At the DFT (r2SCAN) level, epsilon-Cu₃Sn (space group No. 59) shows a ρ(300 K) of 8.99 g/cm^3, a bulk modulus without zero-point or thermal effects of 123 GPa, a bulk modulus B at 0 K of 120 GPa, a bulk modulus B at 300 K of 112 GPa, a Cp at 300 K of 101.2 J/(mol K) and a gravimetric heat capacity (T = 300 K) of 0.327 J/g·K. Measurements on it find a density of 8.9 g/cm³ (orthorhombic Cu3Ti type), a bulk modulus of 113.8 GPa (ultrasonic pulse-echo) and a heat capacity of 101 J/(mol K) (orthorhombic Cu3Ti type). At the DFT (r2SCAN) level, monoclinic Sr₂SiO₄ shows a ρ(300 K) of 4.47 g/cm^3, a bulk modulus without zero-point or thermal effects of 91 GPa, a bulk modulus B at 0 K of 89 GPa, a bulk modulus B at 300 K of 86 GPa, a Cp at 300 K of 133.0 J/(mol K) and a gravimetric heat capacity (T = 300 K) of 0.497 J/g·K. Measurements on Sr2SiO4 (P21/c) find a heat capacity of 134.3 J/(mol K) (298.15 K, evaluated compilation). Measurements on Sr2SiO4 (orthorhombic, Pnma) find a density of 4.5 g/cm³ (298 K). According to DFT (r2SCAN), hcp Ag has a ρ(300 K) of 10.15 g/cm^3, a bulk modulus without zero-point or thermal effects of 102 GPa, a bulk modulus B at 0 K of 100 GPa, a bulk modulus B at 300 K of 93 GPa, a Cp at 300 K of 25.7 J/(mol K) and a gravimetric heat capacity (T = 300 K) of 0.239 J/g·K. As measured, Ag (Fm-3m) has a bulk modulus of 103.6 GPa. As measured, Ag (cubic, Fm-3m) has a density of 10.49 g/cm³. As measured, Ag (fcc, Fm-3m) has a heat capacity of 25.35 J/(mol K) (298 K). According to r2SCAN+U, SrV3O7 (space group Pnma) has a ρ(300 K) of 3.83 g/cm^3, a bulk modulus without zero-point or thermal effects of 17 GPa, a bulk modulus B at 0 K of 21 GPa, a bulk modulus B at 300 K of 23 GPa, a Cp at 300 K of 202 J/(mol K) and a gravimetric heat capacity (T = 300 K) of 0.575 J/g·K.